Calculated properties

YRh2Si2 (I4/mmm) by DFT (r2SCAN) -> calculated VBM–CBM gap 0.0 eV
Ba2P7Cl (P21/m) by r2SCAN with spin–orbit coupling -> r2SCAN gap with SOC 1.62 eV
C12H12CdI2N6 (P-1) by r2SCAN+rVV10 -> conduction-band effective mass at 9° to the b direction 4.2 m_e, effective mass of conduction electrons along a direction inclined 8° to the reciprocal lattice vector a* 7.1 m_e, electron effective mass at 5° from the c axis 44 m_e
Cs2AgAuCl6 (I4/mmm) by r2SCAN+rVV10 -> volume 28 Å3/atom; vs measured: volume 29.98 Å³/atom (diffraction)
ZnGe(SO4)3 (R3c), (11-26) facet by DFT (r2SCAN) (remark: may be polar) -> surface energy σ 0.7 J/m²
Nb4SnC2Bi (P-6m2) by DFT (r2SCAN) -> real part of the dielectric constant at a wavelength of 633 nm -3.0, ε2 at 633 nm 19
BaSrZr2O6 (Imm2), -1% uniaxial strain along [100] by rSCAN -> E(ε) − E(0) 1.155 meV/atom, uniaxial tensile stress (negative in compression) -2.372 GPa
Ta3Nb2Mo (P21/m) by DFT (r2SCAN) -> width of the energy range where the principal components of Re ε differ in sign 0.00 eV, average interband ε₂ between 800 and 2500 nm 50